Simulation summary

r2SCAN run on As2 Ni4 Sc1 [P42/mnm] finished: heat capacity at 50 K and constant volume = 36.4 J/(mol K), heat capacity at 100 K and constant volume = 100.1 J/(mol K), heat capacity at 200 K and constant volume = 148.4 J/(mol K), heat capacity at 298 K and constant volume = 161.7 J/(mol K), heat capacity at 600 K and constant volume = 171.5 J/(mol K), heat capacity at 1000 K and constant volume = 173.6 J/(mol K)
PBEsol+DMFT run on Ge1 Mn1 [P213], uniaxially strained by +3% along [001], zero transverse strain finished: linear specific heat coefficient γ = 23.28 mJ/(mol K²) [experimental value: unstrained Ge1 Mn1 (P213): Sommerfeld coefficient = 16 mJ/(mol K²)]
PBEsol+DMFT run on NbCrN [P4/nmm] finished: linear specific heat coefficient γ = 3.042 mJ/(mol K²)
PBEsol+DMFT run on Mn1 Ta3 [P4/mmm] finished: linear specific heat coefficient γ = 6.764 mJ/(mol K²)
r²SCAN+U run on MnInGaF6 [P312] finished: phonon contribution to the entropy (T = 50 K) = 44.1 J/(mol K), phonon contribution to the entropy (T = 100 K) = 100.8 J/(mol K), phonon contribution to the entropy (T = 200 K) = 198.0 J/(mol K), phonon contribution to the entropy (T = 298 K) = 270.9 J/(mol K), phonon contribution to the entropy (T = 600 K) = 415.8 J/(mol K), phonon contribution to the entropy (T = 1000 K) = 527.4 J/(mol K)
r2SCAN run on Ag7 Mg2 Zn2 [Imm2] finished: energy above the hull (EAH) = 65 meV per atom, crystal binding energy relative to isolated atoms = 2.45 eV atom⁻¹, density of states at the Fermi level = 0.27 per eV per atom, γ_band = 7.0 mJ/(mol K²), density = 8.17 g cm⁻³
r2SCAN run on Ge1 Ru1 Y2 [Amm2] finished: energy above the hull (EAH) = 54 meV per atom, crystal binding energy relative to isolated atoms = 5.27 eV atom⁻¹, density of states at the Fermi level = 0.46 per eV per atom, γ_band = 4.32 mJ/(mol K²), density = 6.58 g cm⁻³
PET-OMat, harmonic, at constant volume, on a structure that the potential relaxed and DFT didn't run on Au1 Pd1 Pt2 [Pmma] finished: harmonic phonon heat capacity at 298 K calculated with a machine-learned potential = 97.2 J/(mol K)
PBEsol+DMFT run on S1 V1 [Pnma], uniaxially strained by +1.6% along [100], zero transverse strain finished: linear specific heat coefficient γ = 7.852 mJ/(mol K²)
r2SCAN run on Mo5 Rh6 V1 [Immm] finished: energy above the hull (EAH) = 20 meV per atom, crystal binding energy relative to isolated atoms = 5.67 eV atom⁻¹, density of states at the Fermi level = 0.60 per eV per atom, γ_band = 16.8 mJ/(mol K²), density = 11.1 g cm⁻³
r²SCAN+rVV10 run on Ni1 S8 Ta4 [P-3m1] finished: energy above the hull (EAH) = 65 meV per atom, crystal binding energy relative to isolated atoms = 5.96 eV atom⁻¹, density of states at the Fermi level = 0.17 per eV per atom, γ_band = 5.2 mJ/(mol K²), density = 7.42 g cm⁻³, spin-orbit-corrected formation energy per atom = -1.122 eV atom⁻¹
PBEsol+DMFT run on Au3 Nb1 W2 [P4/mmm] finished: linear specific heat coefficient γ = 13.020 mJ/(mol K²)
r2SCAN run on B2 C3 Th2 [Pnnm] finished: heat capacity at 50 K and constant volume = 25.2 J/(mol K), heat capacity at 100 K and constant volume = 53.2 J/(mol K), heat capacity at 200 K and constant volume = 96.6 J/(mol K), heat capacity at 298 K and constant volume = 121.8 J/(mol K), heat capacity at 600 K and constant volume = 154.0 J/(mol K), heat capacity at 1000 K and constant volume = 165.9 J/(mol K)
r2SCAN run on Co4 Ir1 Ta1 [F-43m] finished: energy above the hull (EAH) = 16 meV per atom, crystal binding energy relative to isolated atoms = 5.87 eV atom⁻¹, density of states at the Fermi level = 0.87 per eV per atom, γ_band = 12.24 mJ/(mol K²), density = 13.68 g cm⁻³, spin-orbit-corrected formation energy per atom = -0.204 eV atom⁻¹
r2SCAN run on As1 Co1 Ni1 [Pnma] finished: energy above the hull (EAH) = 86 meV per atom, crystal binding energy relative to isolated atoms = 4.21 eV atom⁻¹, density of states at the Fermi level = 0.30 per eV per atom, γ_band = 2.13 mJ/(mol K²), density = 8.90 g cm⁻³
r2SCAN run on Am1 O4 Rb4 [C2/m] finished: energy above the hull (EAH) = 7 meV per atom, crystal binding energy relative to isolated atoms = 3.69 eV atom⁻¹, density of states at the Fermi level = 0.04 per eV per atom, γ_band = 0.81 mJ/(mol K²), density = 5.51 g cm⁻³, spin-orbit-corrected formation energy per atom = -1.886 eV atom⁻¹